Simulation summary

Compound & Symmetry & Case & observed & Method & Remark & Result \\
\hline
disodium diselenide & No. 194 & - & - & r²SCAN + spin-orbit coupling & The undoped crystal's own electrons and holes change the coefficient by 10 μV/K or more up to 10¹⁸ per cm³ at 600 K and up to 10¹⁹ at 900 K, and the second set's often at heavier doping and lower temperature too. Those values, of which some even have their sign reversed, hang on the gap, and on giving electrons and holes the same relaxation time. r2SCAN usually makes a gap too narrow. HSE06 gives these bands a gap of 1.27 eV & a-axis electrical conductivity per relaxation time σ/τ of the undoped material at 600 K 0.0028 ×10¹⁸ per Ω m s; a-axis electrical conductivity per relaxation time σ/τ of the undoped material at 900 K 0.055 ×10¹⁸ per Ω m s; ratio of c-axis electrical conductivity to relaxation time at 600 K without doping 0.0048 ×10¹⁸ per Ω m s; ratio of c-axis electrical conductivity to relaxation time at 900 K without doping 0.11 ×10¹⁸ per Ω m s \\
Co2MnNi9 & No. 123 & - & - & optB88-vdW & - & calculated VBM–CBM gap 0.00 eV \\
AgF2O2V & No. 11 & - & - & DFT-r2SCAN & - & distance to the convex hull 9 meV per atom; E_coh per atom 4.70 eV atom⁻¹; density ρ 4.84 g/cm^3 \\
Co8Sn & I4/mmm & - & - & DFT-r2SCAN & - & elastic stiffness C11 315 GPa; elastic stiffness C12 80.7 GPa; elastic stiffness C13 147 GPa; elastic stiffness C33 248 GPa; elastic stiffness C44 123 GPa; elastic stiffness C66 47.4 GPa \\
Y8P4Te3Se & Imm2 & - & - & PET-MAD-S 1.6 (machine-learned potential) & - & B_0 64 GPa \\
K2TeSe & P31m & - & - & r²SCAN with independent particles and HSE06's gap & - & polarization anisotropy of the absorption onset 0.10 eV; ε_∞ (IPA) 4.36; theoretical maximum solar cell efficiency for a film 500 nm thick 2.8 %; linear absorption coefficient at a wavelength of 589 nm 0.14 per μm \\
ordered Hg0.2Cd0.8Te & No. 82 & - & - & r²SCAN+rVV10 & - & B_0 43 GPa \\
Ca2Pt2InSn3 & Cm & - & - & DFT-r2SCAN & - & D(E_F) 0.33 per eV per atom \\
CdCu2Se2SnTe2 & No. 42 & electron carriers & - & r²SCAN + spin-orbit coupling & The undoped crystal's own electrons and holes change the coefficient by 10 μV/K or more up to 10¹⁹ per cm³ at 300 K, up to 10¹⁹ at 600 K and up to 10²⁰ at 900 K, and the second set's often at heavier doping and lower temperature too. Those values hang on the overlap, and on giving electrons and holes the same relaxation time. r2SCAN can close a real gap. HSE06 gives these bands a gap of 0.39 eV & thermoelectric power at 300 K and a carrier density of 1e+18 cm⁻³ -24 μV/K; thermoelectric power at 300 K and a carrier density of 1e+19 cm⁻³ -73 μV/K; thermoelectric power at 300 K and a carrier density of 1e+20 cm⁻³ -43 μV/K \\
SbSe2 & No. 12 & - & - & r²SCAN+rVV10 & - & elastic shear modulus 13.5 GPa; elastic modulus 34.5 GPa; Poisson's ratio σ 0.28; density ρ 5.46 g/cm^3; modulus of hydrostatic compression 22.4 GPa; Ranganathan–Ostoja-Starzewski anisotropy index 3.5 \\
AlMg3Ni4 & No. 123 & - & - & DFT-r2SCAN & - & elastic stiffness C11 164 GPa; elastic stiffness C12 77.0 GPa; elastic stiffness C13 94.4 GPa; elastic stiffness C33 135 GPa; elastic stiffness C44 93.6 GPa; elastic stiffness C66 78.9 GPa \\
Bi2PbSn2 & No. 139 & - & - & DFT-PBEsol & - & ΔH_f 0.07 eV atom⁻¹ \\
Zr2FeGe & P21/m & - & - & DFT-r2SCAN & - & B_0 126 GPa \\
ordered Cs0.5Li0.5Si & No. 227 & - & - & DFT-HSE06 & - & calculated VBM–CBM gap 1.17 eV \\
Ta2C(0001) contact on CuGaSe2(101) & - & - & - & r²SCAN+rVV10 with HSE06 band edges & this method failed a lab check: a barrier's change between two metals on one substrate & barrier height Φ_Bn 0.843 eV; barrier height Φ_Bp 0.521 eV \\
CaV2O6 & C2/m & -4.5% biaxial strain in the (001) plane & - & DFT-r2SCAN & doubtful: two programs disagree under PBEsol & volume 13.6 A^3/atom \\
As4Hf3Pd4 & No. 6 & - & - & HSE06 + spin-orbit coupling & - & intrinsic Seebeck coefficient at 300 K -13 μV/K; intrinsic Seebeck coefficient at 600 K -7 μV/K; intrinsic Seebeck coefficient at 900 K 0 μV/K \\
CHfN3Zr3 & No. 99 & - & - & MACE-MPA-0 (machine-learned potential) & - & modulus of rigidity (Hill average) 154.5 GPa; VRH-averaged elastic modulus E 386.7 GPa; C11 458.1 GPa; C12 178.2 GPa; C13 134.8 GPa; C33 520.5 GPa \\
B2CoGaO6 & No. 148 & at 600 K & - & r²SCAN+U & - & lattice contribution to the thermal conductivity 13 W/m·K; lattice thermal conductivity without isotope scattering 13 W/m·K; lattice thermal conductivity κ_L for 100 nm grains 8.9 W/m·K; lattice contribution to the thermal diffusivity 3.1 mm²/s; C_V 4.19 MJ/(m³ K); heat-capacity-weighted phonon–phonon linewidth in per cent of frequency 1.9 \\
Ho3CuSiS7 & P63 & - & - & DFT-r2SCAN & without LO-TO splitting & ω_max(Γ) 561 cm⁻¹ \\
Li5TaO5 & C2/m & holes & - & r²SCAN + spin-orbit coupling & - & thermoelectric power at 900 K and a carrier density of 1e+18 cm⁻³ 865 μV/K; thermoelectric power at 900 K and a carrier density of 1e+19 cm⁻³ 667 μV/K; thermoelectric power at 900 K and a carrier density of 1e+20 cm⁻³ 469 μV/K; thermoelectric power at 900 K and a carrier density of 1e+21 cm⁻³ 272 μV/K \\
C6H9ClN2O2 & C2/c & - & volume = 9.23 Å³/atom (220 K, diffraction) & r²SCAN+rVV10 & - & volume 8.8 A^3/atom \\
Th3P4-type Sb4Th3 & - & - & - & r²SCAN+rVV10 and r²SCAN & signs depend on the cell's orientation & piezoelectric charge coefficient d14 -6.8 pC/N \\
BiCa3P & No. 62 & - & - & r²SCAN and r²SCAN+rVV10 & - & optical dielectric constant 8.62; phonon contribution to the static permittivity 11.2; refraction index 2.94; Δn 0.075; optical reflectivity at photon energies below E_g 0.242; electronic contribution to the polarizability 26.5 Å³ per formula unit \\